Calculated properties

[DFT-HSE06] LaTixGa1−xO3 (x = 0.375) (space group Pnma, No. 62), random solid solution: calculated bandgap energy = 2.39 eV
[r²SCAN+rVV10] Gd2GeCl2 (space group P-3m1, No. 164): DOS-weighted average phonon frequency ωav = 137 cm-1, ΘD from the first moment of the phonon DOS = 264 K, max. phononic bandgap width = 0 cm-1, vibrational zero-point energy = 25.6 meV/atom, specific heat at constant volume at 298 K = 0.262 J/(g K)
[a Pourbaix diagram (r²SCAN, with tabulated energies of ions and oxides)] zirconium tungstate (space group P213, No. 198), pH: 7: Pourbaix decomposition energy at pH 7 and 1.23 V = 0.10 eV/atom, mole fraction of constituent elements other than O and H leached or evolved as gas at 1.23 V, pH 7 = 67 %, volume ratio of oxygen-containing solid products to the parent phase at pH 7 and 1.23 V = 0.2
[r²SCAN+rVV10] LiTlCd2Br6 (space group C2/c, No. 15): closest Li–Br contact distance = 2.48 angstrom, closest Cd–Br contact distance = 2.58 angstrom, closest Tl–Br contact distance = 3.23 angstrom
[DFT-r2SCAN] antifluorite Rb2O (space group Fm-3m): modulus of rigidity = 11 GPa, tensile modulus = 28 GPa
[DFT-r2SCAN] Ni3Pt4Si (space group I4/mmm, No. 139): calculated E_gap with SO coupling = 0.00 eV
[DFT-PBEsol] cadmium orthosilicate (space group I4/mmm, No. 139), constrained to the Sr2SiO4 lattice: lowest ω_opt(Γ) (< 0 if imaginary) = -61.48 cm-1
[r²SCAN+U] Co2O(PO4) (space group C2/c, No. 15), T = 600 K: κL = 3.4 W/m·K, κL (isotopically pure) = 3.4 W/m·K, lattice thermal conductivity at a grain size of 100 nm = 2.9 W/m·K, phonon thermal diffusivity Dph = 1.0 mm²/s, CV = 3.39 MJ/(m³ K), heat-capacity-weighted anharmonic linewidth-to-frequency ratio in percent = 4.4
[r²SCAN+rVV10] Sr6P3N (space group R-3, No. 148): mean force-constant self-term for Sr = 81 N/m, mean force-constant self-term for P = 85 N/m, mean force-constant self-term for N = 80 N/m
[r²SCAN+rVV10] a-Al0.59P0.23Si0.18O1.82 (remark: a learned potential made the glass): electronic dielectric constant = 2.48, zero-frequency dielectric constant = 6.31
[r²SCAN+rVV10] MnSbSe4 (space group C2/m, No. 12), T = 300 K (remark: metallic, and in good metals electrons carry most of the heat; the lattice part leaves out scattering by electrons, so may be too high): κL = 7.2 W/m·K, κL (isotopically pure) = 7.3 W/m·K, lattice thermal conductivity at a grain size of 100 nm = 4.5 W/m·K, phonon thermal diffusivity Dph = 4.3 mm²/s, CV = 1.65 MJ/(m³ K), heat-capacity-weighted anharmonic linewidth-to-frequency ratio in percent = 1.0
[DFT-r2SCAN] TiAl on AlP(001): interfacial energy γ = 0.59 J/m²
[r²SCAN+rVV10] LiTl3Pa2Se6 (space group C2/m, No. 12): absolute local spin moment on Pa including SOC = 0.84 μ_B
[DFT-r2SCAN] Ho3ReO7 (space group C2221, No. 20): Néel temperature excluding 4f moments = 56 K, total magnon bandwidth W_mag = 39 meV, lowest magnon velocity = 6.1 km/s
[DFT-HSE06] K2Fe(SO4)F3 (space group Pbcn): calculated minimum direct band gap = 4.08 eV
[r²SCAN and r²SCAN+rVV10] Ag2ScGaSe4 (space group I-4) (remark: signs depend on the cell's orientation): r41^el = -4.10 pm/V, r63^el = -4.06 pm/V, r13^el = 0.72 pm/V, r51^el = 0.73 pm/V
[r²SCAN+rVV10] C28H28N4O2S2 (space group P-1, No. 2): conduction-band density-of-states effective mass = 14 m₀, NC (300 K) = 1.3e+21 cm⁻³, splitting between the lowest and second-lowest conduction bands = 1.09 eV, hole effective mass mh* = 13 m₀, mdh* = 8.6 m₀, NV (300 K) = 6.3e+20 cm⁻³
[DFT-r2SCAN] Ba3In3Ga8 (space group Immm, No. 71): absorptive part of the interband relative permittivity at 3 eV = 14, absorptive part of the interband relative permittivity at 5 eV = 4.5
[DFT-r2SCAN] HfZrO4 (space group Pc), Ta on Hf's site next to a vacancy of Hf, an ordered alloy (remark: the host may rearrange around Ta_Hf–v_Hf(+1); the host may rearrange around Ta_Hf–v_Hf(0)): (0/1+) charge transition level above the VBM = 0.60 eV
[DD-RSH-CAM+SOC] Pb2GaNbO6 (space group I4/m, No. 87): calculated minimum direct band gap = 3.792 eV
[DFT-PBEsol] Sr2SiF8 (space group C2/m, No. 12) (remark: without LO-TO splitting): highest phonon wavenumber at q = 0 (without LO–TO splitting) = 796 cm-1
[DFT-r2SCAN] Li2LaAcF8 (space group I-4): E_form = -4.03 eV/atom
[r²SCAN+rVV10] La2Pd2O5(110) on top of AlP(110): work of separation W_sep = 1.32 J/m², shortest nearest-neighbor distance across the interface = 1.67 angstrom, interface dipole (ID) = -1.73 eV
[r²SCAN+rVV10] C18H15BrNO3P (space group P-1): E above hull = 218 meV/atom, atomization energy per atom = 5.13 eV/atom, volumetric mass density = 1.59 g/cm3
[DFT-r2SCAN] B2 NiAl (space group Pm-3m): mean linear thermal expansivity at 100 K = 5.8 ppm/K, mean linear thermal expansivity at 200 K = 9.9 ppm/K, mean linear thermal expansivity at 300 K = 11.4 ppm/K, mean linear thermal expansivity at 400 K = 12.0 ppm/K, mean linear thermal expansivity at 500 K = 12.3 ppm/K, mean linear thermal expansivity at 700 K = 12.6 ppm/K; vs experiment: linear thermal expansion coefficient = 14.8 10⁻⁶/K (mean up to 800 C)
[DFT-PBEsol] BaTiV2O8 (space group P-3m1, No. 164), (10-10) face, 9.5 Å thick film: surface energy σ = 1.05 J/m²
[r²SCAN+rVV10] W2NCl9 (space group P21/c, No. 14): lattice energy UL = 215.2 kJ mol⁻¹
[DFT-r2SCAN] ordered W0.75Mo0.25 (space group P2/m, No. 10): volume-normalised absorption cross-section of a small spherical particle in water over 400–700 nm = 10 μm²/μm³, volume-normalised absorption cross-section of a small spherical particle in water over 700–1350 nm = 5.3 μm²/μm³
[HSE06+D3(BJ)] W3TaS2Se4Te2 (space group P3m1), P3m1 order with 4% unlike pairs: electronic density of states near the Fermi level (within about 0.4 eV) = 0.193 states/eV per atom
[r²SCAN + spin-orbit coupling] Ag5PTe2S4 (space group Amm2, No. 38) (remark: The undoped crystal's own electrons and holes change the coefficient by 10 μV/K or more up to 10²⁰ per cm³ at 300 K, up to 10²¹ at 600 K and up to 10²¹ at 900 K, and the second set's often at heavier doping and lower temperature too. Those values, of which some even have their sign reversed, hang on the overlap, and on giving electrons and holes the same relaxation time. r2SCAN can close a real gap. HSE06 gives these bands a gap of 0.16 eV): undoped a-axis Seebeck coefficient at 300 K = 157 uV/K, undoped a-axis Seebeck coefficient at 600 K = 262 uV/K, undoped a-axis Seebeck coefficient at 900 K = 275 uV/K, intrinsic Sbb(300 K) = -28 uV/K, intrinsic Sbb(600 K) = -17 uV/K, intrinsic Sbb(900 K) = -8 uV/K
[DFT-r2SCAN] CeTc4P2 (space group P42/mnm) (remark: the magnetic order is undecided): largest atom-resolved magnetic moment = 0.49 μ_B, magnetization = 0.00 T, absolute spin polarisation at the Fermi level = 0.00 %, ferromagnetic stabilization energy relative to the lowest competing magnetic order = -3 meV per magnetic atom
[r²SCAN+rVV10 with HSE06 band edges] SrAs (space group P-62m, No. 189), sulfur substitutional on arsenic, 4h position, fractional coordinates 1/3, 2/3, 0.21, in the growth environment where the defect forms most easily (remark: further charges may be stable): defect formation energy at the valence band maximum (q = +1) = 1.28 eV, defect formation energy at the valence band maximum (q = 0) = 0.99 eV, defect formation energy at the valence band maximum (q = -1) = 1.20 eV